Calculated properties

With r2SCAN, we obtain for CsMoF4 [No. 5] a largest atomic moment of 1.18 μB, a magnetisation of 0.00 T and a lead of parallel spins over the best other order of -179 meV per magnetic atom. Calculations on KCrO2 [R3m] with r2SCAN yield a largest atomic moment of 2.44 μB, a magnetisation of 0.00 T and a lead of parallel spins over the best other order of -15 meV per magnetic atom. Calculations on Ti2FeIr4Zn [No. 123] with r2SCAN yield a largest atomic moment of 3.43 μB, a magnetisation of 0.46 T, a size of the spin polarisation at Fermi level of 45 % and a lead of parallel spins over the best other order of 18 meV per magnetic atom. With r2SCAN, we obtain for Mn3TeO6 [No. 14] a largest atomic moment of 4.14 μB, a magnetisation of 0.00 T and a lead of parallel spins over the best other order of -42 meV per magnetic atom. With r2SCAN, we obtain for Sc4Fe2Si3B [Cm] a largest atomic moment of 1.91 μB, a magnetisation of 0.01 T, a size of the spin polarisation at Fermi level of 3 % and a lead of parallel spins over the best other order of -53.2 meV per magnetic atom. With r2SCAN+rVV10, we obtain for Gd(OH)3 [R3c] a largest atomic moment of 6.86 μB, a magnetisation of 0.00 T and a lead of parallel spins over the best other order of -1 meV per magnetic atom. In the lab, Gd(OH)3 (P63/m) shows a saturation moment per atom of 0.9986 μB (powder, in a saturating field, 2 K, SQUID magnetisation). Calculations on Li7TlSn [Imma] with r2SCAN yield a largest atomic moment of 0.04 μB, a magnetisation of 0.02 T and a size of the spin polarisation at Fermi level of 12 %. Calculations on Sc2TiFeIr4B2 [P4/mbm] with r2SCAN (remark: the magnetic order is undecided) yield a largest atomic moment of 0.45 μB, a magnetisation of 0.00 T, a size of the spin polarisation at Fermi level of 0.0 % and a lead of parallel spins over the best other order of 0.0 meV per magnetic atom.